r2SCAN meta-GGA run on hexagonal AlMgGeN3 in P61, No. 169 finished: atomic volume = 11.2 A^3/atom
r2SCAN meta-GGA run on tetragonal LaMg4Ba3 in P4/mmm, No. 123 finished: atomic volume = 38.8 A^3/atom
SCAN run on cubic AlCuAgLu in F-43m, No. 216 finished: atomic volume = 16.9 A^3/atom
r²SCAN+rVV10 run on AgTe2Cl in P21/c finished: atomic volume = 29.2 A^3/atom
r2SCAN meta-GGA run on rhombohedral Ni8ScCa3 in R3m, No. 160 finished: atomic volume = 14.6 A^3/atom
r²SCAN+rVV10 run on monoclinic C7H7MgNO6 in C2/c, No. 15 finished: atomic volume = 9.1 A^3/atom [measured: volume = 9.51 Å³/atom (100 K, diffraction)]
r²SCAN+rVV10 run on cubic ScKFr2Br6 in Fm-3m, No. 225 finished: atomic volume = 37.1 A^3/atom
r2SCAN meta-GGA run on rhombohedral Zn2Cd2MgTe5 in R3m, No. 160 finished: atomic volume = 32.2 A^3/atom
r²SCAN+U run on triclinic CaFeVP4O14 in P1, No. 1 finished: atomic volume = 12.7 A^3/atom
PET-OMat-S (machine-learned potential) run on tetragonal Mo6AlNb in P4/mmm, No. 123 finished: atomic volume = 15.9 A^3/atom
PET-MAD-S 1.6 (machine-learned potential) run on rhombohedral Al4In3P4As3 in R3m, No. 160, P = 4.5 GPa finished: atomic volume = 22.4 A^3/atom
EAM (force field) run on monoclinic Ni2PtCo2 in C2/m, No. 12 finished: atomic volume = 11.5 A^3/atom
r2SCAN meta-GGA run on tetragonal Al7Co6Nd7 in P4/mbm, No. 127 finished: atomic volume = 20.0 A^3/atom
optB88-vdW run on tetradymite-type Sb2Te2Se finished: atomic volume = 31.7 A^3/atom [measured: volume = 30.32 Å³/atom (302 K, diffraction)]
rSCAN run on CeFeGe3 in I4mm, -2% uniaxial strain along [001] finished: atomic volume = 17.7 A^3/atom
r2SCAN meta-GGA run on triclinic Al4Ga5Zn2 in P-1, No. 2 finished: atomic volume = 16.3 A^3/atom